{"compound": "LiTiCoSi", "space_group": "F-43m", "method": "r2SCAN", "net magnetization [μB per atom]": 0.00}
{"compound": "Y2InSbO7", "space_group": "Imma", "method": "r2SCAN", "electric field gradient Vzz at In [×10²¹ V/m²]": 12.0, "(Vxx − Vyy)/Vzz at the In site": 0.59, "absolute value of the nuclear quadrupole coupling constant of indium [MHz]": 224, "highest NQR transition frequency for In [MHz]": 36.2, "electric field gradient Vzz at Sb [×10²¹ V/m²]": 11.5, "(Vxx − Vyy)/Vzz at the Sb site": 0.39}
{"compound": "Ru5Ni2Al7", "space_group": "P4/mmm", "method": "HSE06", "second-order elastic constant C33 [GPa]": 369.9, "second-order elastic constant C44 [GPa]": 116.8, "isotropic Poisson ratio (VRH)": 0.256}
{"compound": "Ti₃NiIr₂In₂Ga", "space_group": "No. 38", "method": "r2SCAN", "ε2^inter(3 eV)": 20, "ε2^inter(5 eV)": 10}
{"compound": "Sr₂MgRhO₆", "space_group": "No. 87", "method": "r2SCAN", "density of states effective mass for electrons [m_e]": 1.2, "effective conduction band density of states (300 K) [cm⁻³]": 3.4e+19, "splitting between the lowest CB and the next like-spin CB [eV]": 0.51, "hole effective mass mp* [m_e]": 4.1, "m*_DOS,h [m_e]": 7.2, "effective density of states in the valence band at 300 K [cm⁻³]": 4.8e+20}
{"compound": "Ca₂Au₃In₆", "space_group": "No. 189", "method": "r2SCAN", "reflection dip wavelength λ_dip [nm]": 620, "dip reflectance [%]": 58}
{"compound": "Ta3B4", "space_group": "Immm", "method": "r2SCAN", "max. phonon frequency [cm⁻¹]": 787, "average phonon frequency [cm⁻¹]": 416, "Debye temperature from the first moment of the phonon density of states [K]": 797, "max. phononic bandgap width [cm⁻¹]": 240, "zero-point energy [meV per atom]": 77.3, "specific heat cv at 298 K [J g⁻¹ K⁻¹]": 0.209}
{"compound": "LaCu₂GaSi", "space_group": "No. 129", "method": "r2SCAN", "bulk elastic modulus [GPa]": 104}
{"compound": "Sc₂RhIn", "space_group": "No. 123", "method": "r2SCAN", "electric field gradient Vzz at In [×10²¹ V/m²]": -7.49, "(Vxx − Vyy)/Vzz at the In site": 0.00, "absolute value of the nuclear quadrupole coupling constant of indium [MHz]": 140, "highest NQR transition frequency for In [MHz]": 23.3}
{"compound": "Ba3V2O3S4", "space_group": "P63", "method": "r2SCAN", "mean atomic volume [A^3/atom]": 22.4, "observed": "volume 22.12 Å³/atom (293 K, diffraction)"}
{"compound": "GaSbSe", "space_group": "No. 8", "method": "r2SCAN+rVV10", "min. Se–1NN distance [Å]": 2.449, "maximum distance from Se to its first-shell neighbors [Å]": 2.488}
{"compound": "trigonal SiO₂(101̄1) deposited on hexagonal BN(0001), coincidence cell 2", "method": "r2SCAN+rVV10", "closest atomic contact across the interface [Å]": 1.50}
{"compound": "CuP₂O₆", "space_group": "No. 15", "method": "HSE06", "theoretical minimum vertical gap between the valence and conduction bands [eV]": 4.61}
{"compound": "Ir2ZrIn", "space_group": "I4/mmm", "method": "PBEsol + SOC", "electron–phonon coupling constant λ": 0.19, "relative contribution of the three lowest phonon branches to λ [%]": 46, "SC transition temperature (Tc) [K]": 0.00, "Tc (anisotropic) [K]": 0.00, "Sommerfeld constant γ including the electron-phonon factor (1 + λ) [mJ/(K² mol of formula units)]": 3.0, "D(EF) including both spins [per eV per atom]": 0.27}
{"compound": "Al2SbAs", "space_group": "P-4m2", "method": "HSE06 + SOC", "intrinsic S at 600 K [uV/K]": -318, "intrinsic S at 900 K [uV/K]": -196}
{"compound": "LiBaSmS₃", "space_group": "No. 62", "method": "r2SCAN", "energy spacing of the two uppermost valence bands [eV]": 0.00}
{"compound": "MnRhGe", "space_group": "No. 46", "method": "r2SCAN", "real part of the dielectric function at 633 nm": 4.5, "ε″(633 nm)": 19}
{"compound": "Ni₃Mn₂Ti(PO₄)₆", "space_group": "No. 1", "method": "r2SCAN+U", "distance to the convex hull [meV per atom]": 121, "D_calc [g cm⁻³]": 3.55}
{"compound": "ordered ZnTe₀.₂Se₀.₈", "space_group": "No. 119", "system": "Se_Zn, at (0, 0, 0.19), Wyckoff 4e, for the growth condition that minimizes the defect's E_f", "method": "r2SCAN with HSE06 band edges", "defect formation energy E^f for a mid-gap Fermi level [eV]": 2.25}
{"compound": "MnCo₂Ga₃", "space_group": "No. 123", "system": "(110) in-plane biaxial strain of -1.2%", "method": "PBEsol", "density of states within about 0.2 eV of the Fermi energy [states/eV per atom]": 0.433, "degree of spin polarisation around EF [%]": -5.11, "highest spin magnetic moment among all atomic sites [Bohr magnetons]": 2.279, "strain energy [meV per atom]": 3.225, "average in-plane stress (tensile positive) [GPa]": -3.724}
{"compound": "Sm2Zn17", "space_group": "P63/mmc", "method": "r2SCAN", "per-atom electron population of the occupied Sm(5d) states": 3.3, "band center ε_5d − EF of occupied Sm states [eV]": -2.09, "per-atom electron population of the occupied Zn(3d) states": 10, "band center ε_3d − EF of occupied Zn states [eV]": -7.72}
{"compound": "Cs₂K₃NaH₄F₂", "space_group": "No. 5", "system": "(001) in-plane biaxial strain of +1%", "method": "HSE06", "theoretical smallest valence-to-conduction band gap at the same k-point [eV]": 4.293}
{"compound": "C32H32ClN4O4Ru2", "space_group": "I-4", "method": "r2SCAN+rVV10", "shear modulus G [GPa]": 6.2, "Young's modulus [GPa]": 16.6, "lateral contraction ratio ν": 0.33, "D_calc [g cm⁻³]": 1.79, "K [GPa]": 16.5, "elastic anisotropy (universal index)": 7.9}
{"compound": "Ca2Hg", "space_group": "Pnma", "method": "r2SCAN", "spectral width of the hyperbolic regime [eV]": 0.00, "average interband dielectric loss factor ε″ over the 800–2500 nm band": 31}